Computed values

Task: estimate the DFT (r2SCAN) result for MgMnAlH6 [P4/nmm].
Answer: formation enthalpy -0.18 eV/atom

Task: estimate the DFT (r2SCAN) result for NaMg2In4 [P4/mmm].
Answer: formation enthalpy -0.11 eV/atom

Task: estimate the DFT (r2SCAN) result for K2SrZn2O4 [C2/m].
Answer: formation enthalpy -1.86 eV/atom

Task: estimate the optB86b-vdW result for SbSeCl [Pnma].
Answer: formation enthalpy -0.63 eV/atom

Task: estimate the r2SCAN+U+rVV10 result for V2O3F [Cc].
Answer: formation enthalpy -2.67 eV/atom

Q: What does DFT (r2SCAN) give for Li2NiO3 [C2/m]?
A: The formation enthalpy is -1.67 eV/atom.

Q: What does DFT (r2SCAN) give for MgTiF6 [R-3]?
A: The formation enthalpy is -3.77 eV/atom.

Q: What does DFT-PBE give for BaCa2I3Br3 [P2_1/m]?
A: The formation enthalpy is -1.89 eV/atom.

Task: estimate the DFT (r2SCAN) result for ThCu2P2 [Pnma].
Answer: formation enthalpy -0.90 eV/atom

Q: What does DFT (r2SCAN) give for Sb2SeS2 [P3m1]?
A: The formation enthalpy is -0.24 eV/atom.

Task: estimate the DFT (r2SCAN) result for Th2SnN2S2 [R-3m].
Answer: formation enthalpy -1.72 eV/atom

Task: estimate the PET-OMAD-S (machine-learned potential) result for CdHgS2 [P3m1].
Answer: formation enthalpy -0.41 eV/atom

Task: estimate the r2SCAN+rVV10 result for Rb2AgVSe4 [Fddd] (spin-paired calculation).
Answer: formation enthalpy -1.01 eV/atom

Task: estimate the DFT-PBE result for Rh2CrGe [Fm-3m].
Answer: formation enthalpy -0.27 eV/atom

Q: What does DFT (r2SCAN) give for Mg2Hg2Zn [P4/m]?
A: The formation enthalpy is -0.11 eV/atom.

Task: estimate the DFT (r2SCAN) result for Ra2NiFeO6 [R-3m].
Answer: formation enthalpy -2.02 eV/atom

As measured, MnWO4 (monoclinic, P2/c) has a formation enthalpy of -1305 kJ/mol (298 K).
Q: What does r2SCAN+U give for manganese tungsten oxide [C2]?
A: The formation enthalpy is -2.21 eV/atom.

Task: estimate the r2SCANh result for RbAgO2 [Cmcm].
Answer: formation enthalpy -0.69 eV/atom

Experimentally, ThTi2O6 (C2/m) has a formation enthalpy of -3097 kJ/mol (298 K, oxide melt drop solution calorimetry).
Q: What does r2SCAN+rVV10 give for thorium titanate [P-31m]?
A: The formation enthalpy is -3.65 eV/atom.

Task: estimate the DFT (r2SCAN) result for Ni3In2S2 shandite.
Answer: formation enthalpy -0.50 eV/atom

Q: What does r2SCAN+U give for GeVO3 [R-3]?
A: The formation enthalpy is -2.04 eV/atom.

Q: What does r2SCAN+rVV10 give for YBi3O2S4 [P4mm]?
A: The formation enthalpy is -1.37 eV/atom.

Q: What does DFT (LDA) give for an ultrathin sheet of MnBi2Te4 [R-3m] (1-layer-thick film) (remark: doubtful: it includes the strain energy of another functional's geometry)?
A: The formation enthalpy is -0.08 eV/atom.

Task: estimate the DFT-PBEsol result for Sn5Si3 [P-43m].
Answer: formation enthalpy 0.13 eV/atom

Task: estimate the DFT (r2SCAN) result for Li2SrO2 [P-3m1].
Answer: formation enthalpy -2.31 eV/atom

Q: What does LAK give for LiCaP [Pnma]?
A: The formation enthalpy is -1.15 eV/atom.

Task: estimate the DFT-PBE result for Li3EuAg2 [P6/mmm].
Answer: formation enthalpy -0.21 eV/atom

Q: What does HSEsol give for KPdAs3 [Cmcm]?
A: The formation enthalpy is -0.28 eV/atom.

Q: What does DFT (r2SCAN) give for Li2AgGa3 [I41/amd]?
A: The formation enthalpy is -0.20 eV/atom.

Q: What does r2SCAN+rVV10 give for AgTe2 [P-3m1]?
A: The formation enthalpy is 0.02 eV/atom.

Q: What does DFT-PBE give for CdPbSe2 [P-4m2]?
A: The formation enthalpy is -0.47 eV/atom.

Q: What does DFT (r2SCAN) give for AlGa2As3 [P3m1]?
A: The formation enthalpy is -0.51 eV/atom.